Calculated properties

Formula; Symmetry; System; Functional; Result; experiment
BaFe2Se3; Pmc21; at 300 K; r2SCAN+rVV10; "lattice thermal conductivity (a) 0.98 W/(m K); lattice thermal conductivity (b) 0.41 W/(m K); lattice thermal conductivity (c) 0.35 W/(m K)"; -
alpha-alumina; -; at 300 K; r2SCAN; "lattice thermal conductivity 36 W/(m K); isotopically pure lattice thermal conductivity 36 W/(m K); lattice thermal conductivity in 100 nm grains 21 W/(m K); lattice thermal diffusivity 12 mm²/s; isochoric heat capacity 3.08 MJ/(m³ K); heat capacity weighted anharmonic linewidth percent of frequency 0.73"; thermal conductivity 0.4 W/(cm K) (sapphire, 300 K)
SrZrSi2O7; C2; at 600 K; r2SCAN; "lattice thermal conductivity 2.0 W/(m K); isotopically pure lattice thermal conductivity 2.0 W/(m K); lattice thermal conductivity in 100 nm grains 1.9 W/(m K); lattice thermal diffusivity 0.69 mm²/s; isochoric heat capacity 2.83 MJ/(m³ K); heat capacity weighted anharmonic linewidth percent of frequency 4.3"; -
BaSm2PtO5; P4/mbm; at 600 K; r2SCAN; "lattice thermal conductivity (a) 1.7 W/(m K); lattice thermal conductivity (b) 1.7 W/(m K); lattice thermal conductivity (c) 2.2 W/(m K)"; -
AgCr3O8; C2/m; at 300 K; r2SCAN+U; "lattice thermal conductivity (a) 2.7 W/(m K); lattice thermal conductivity (b) 3.8 W/(m K); lattice thermal conductivity (c) 1.5 W/(m K)"; -
La3BiO3; C2/m; at 300 K; r2SCAN; "lattice thermal conductivity (a) 1.9 W/(m K); lattice thermal conductivity (b) 3.3 W/(m K); lattice thermal conductivity (c) 1.6 W/(m K)"; -
monoclinic copper(II) fluoride; -; at 300 K; r2SCAN; "lattice thermal conductivity (a) 5.1 W/(m K); lattice thermal conductivity (b) 5.9 W/(m K); lattice thermal conductivity (c) 10 W/(m K)"; -
NaYO2 (sodium yttrium oxide); C2/c; at 300 K; r2SCAN; "lattice thermal conductivity (a) 5.8 W/(m K); lattice thermal conductivity (b) 5.2 W/(m K); lattice thermal conductivity (c) 6.4 W/(m K)"; -
Mg4Se3S; R3m; at 300 K; r2SCAN+rVV10; "lattice thermal conductivity (a) 18 W/(m K); lattice thermal conductivity (b) 18 W/(m K); lattice thermal conductivity (c) 12 W/(m K)"; -
brannerite-type MgV2O6; C2/m; at 300 K; r2SCAN+rVV10; "lattice thermal conductivity 7.9 W/(m K); isotopically pure lattice thermal conductivity 7.9 W/(m K); lattice thermal conductivity in 100 nm grains 6.4 W/(m K); lattice thermal diffusivity 3.3 mm²/s; isochoric heat capacity 2.39 MJ/(m³ K); heat capacity weighted anharmonic linewidth percent of frequency 1.9"; -
AgGa5Se8; P-42m; at 600 K; r2SCAN+rVV10; "lattice thermal conductivity 1.4 W/(m K); isotopically pure lattice thermal conductivity 1.4 W/(m K); lattice thermal conductivity in 100 nm grains 1.1 W/(m K); lattice thermal diffusivity 0.82 mm²/s; isochoric heat capacity 1.67 MJ/(m³ K); heat capacity weighted anharmonic linewidth percent of frequency 3.9"; -
r-boron monosulfide; -; at 600 K; r2SCAN+rVV10; "lattice thermal conductivity 64 W/(m K); isotopically pure lattice thermal conductivity 67 W/(m K); lattice thermal conductivity in 100 nm grains 33 W/(m K); lattice thermal diffusivity 24 mm²/s; isochoric heat capacity 2.63 MJ/(m³ K); heat capacity weighted anharmonic linewidth percent of frequency 0.67"; -
Ca(HSeO3)2·H2O; P-1; at 300 K; r2SCAN; "lattice thermal conductivity (a) 1.6 W/(m K); lattice thermal conductivity (b) 2.0 W/(m K)"; -
Lu2Si2O7; P21/c; at 300 K; r2SCAN; "lattice thermal conductivity (a) 7.0 W/(m K); lattice thermal conductivity (b) 6.2 W/(m K); lattice thermal conductivity (c) 7.1 W/(m K)"; Lu2Si2O7 (C2/m): thermal conductivity 4.4 W/(m K) (295 K), thermal conductivity 8.7 W/(m K) (polycrystal, 295 K, steady-state thermoreflectance)
La2MoO6; P21/c; at 300 K; r2SCAN; "lattice thermal conductivity (a) 1.6 W/(m K); lattice thermal conductivity (b) 1.8 W/(m K); lattice thermal conductivity (c) 1.4 W/(m K)"; -
Zn2SnSe4; I-4; at 600 K; r2SCAN+rVV10; "lattice thermal conductivity (a) 3.0 W/(m K); lattice thermal conductivity (b) 3.0 W/(m K); lattice thermal conductivity (c) 2.8 W/(m K)"; -